First-principles data

the Sc-Pt-Cd-Zn compound Sc$_2$PtCdZn$_2$ (Amm2, orthorhombic) (under +2.4% shear between [100] and [010]) was studied in PBEsol, where its average nearest-neighbour interatomic distance equals 2.676 angstrom, its shortest Zn–neighbor distance in the first coordination shell equals 2.556 angstrom and its d$_{max}$ from Zn to its first coordination shell equals 3.174 angstrom.

Experiment gives KFe2Se3 (Cmcm) an ordered moment of 2.1 μB (for Fe, 5 K, neutron powder diffraction). KFe2Se3 (Cmcm) was studied in r2SCAN+rVV10, where its largest atom-resolved magnetic moment equals 3.16 μ_B, its spontaneous magnetization equals 0.00 T and its min(E$_{non}$-FM) − E$_{FM}$ equals -483 meV per magnetic atom.

Within PBEsol, theta-tantalum mononitride is found to have a c$_{33}$ of 858.6 GPa, a c$_{44}$ of 255.2 GPa, a Poisson's ratio (Voigt–Reuss–Hill average) of 0.215, a longitudinal acoustic velocity (polycrystalline average) of 6.817 km/s, a polycrystalline shear wave velocity of 4.105 km/s and a Debye temperature from elastic constants of 614.3 K.

Within r²SCAN, Mn3Cr2O8 (P-1) is found to have a mass per unit volume of 4.72 g/cm3, an atomization energy per atom of 5.13 eV atom⁻¹ and an electronic density of states at the Fermi level N(E$_F$) of 0.231 per eV per atom.

ErCrO4 (I41/a) was studied in r2SCAN+U (remark: 4f moments left out; the magnetic order is undecided), where its net magnetization equals 0.00 μB per atom.

Experiment gives InVO4 (phase not stated) a density of 4.61 g/cm³ (crystalline phase). Within r²SCAN, indium vanadate (InVO$_4$) (I4$_1$/a, tetragonal) is found to have a mass per unit volume of 5.81 g/cm3, an energy relative to the most stable decomposition products of 47 meV atom⁻¹ and an atomization energy per atom of 5.31 eV atom⁻¹.

Within r²SCAN, EuSc2O4 (Cmcm, no. 63) is found to have a volume of 12.4 Å^3/atom.

Mg$_4$BaSb$_2$Te$_2$ (R-3m, rhombohedral) was studied in rev-vdW-DF2, where its net magnetization equals 0.00 μB per atom.

Within LDA, WReTe$_2$ (tungsten rhenium telluride) (Pm, monoclinic) is found to have a volume of 25.4 Å^3/atom.

Within PBEsol, A15 niobium stannide is found to have an average DOS within approximately ±0.4 eV of the Fermi level of 1.181 states/eV per atom.

A (100) slab of Tl$_2$AlInSe$_4$ (thallium aluminum indium selenide) (I-42m, tetragonal) (4.0 Å slab) was studied in PET-OMat-S (machine-learned potential), where its surface energy per unit area equals 0.15 J/m².

Measurements on SrSeO4 (monoclinic, P21/c) find a density of 4.23 g/cm³. Within r²SCAN, strontium selenate (SrSeO$_4$) (Cmcm, orthorhombic) is found to have a mass per unit volume of 4.03 g/cm3, an energy relative to the most stable decomposition products of 15 meV atom⁻¹ and an atomization energy per atom of 4.46 eV atom⁻¹.

Mg$_5$InSi (magnesium indium silicide) (P4/mmm, tetragonal) was studied in r²SCAN, where its formation energy equals -0.08 eV atom⁻¹.

ferrous fluoride (FeF$_2$) (C2/m, monoclinic) (double counting: following, kelvin: 600) was studied in PBEsol+DMFT at 600 K, where its magnetic-ion contribution to the states at the poorer edge of the DMFT gap (0 if there is no gap or a wide band sets it) equals 51 %.

When unstrained SiO2 (P3221) is measured, the volume is 12.58 Å³/atom (298 K, diffraction). Within non-SCC DFTB (tight binding), beta-cristobalite silicon dioxide (I-42d, tetragonal) (biaxially strained by +0.75% in the (001) plane) is found to have a volume of 14.2 Å^3/atom.

Within r²SCAN, Cr$_2$YSi$_2$C (P4/mmm, tetragonal) (without spin polarization) is found to have a bulk elastic modulus of 182 GPa.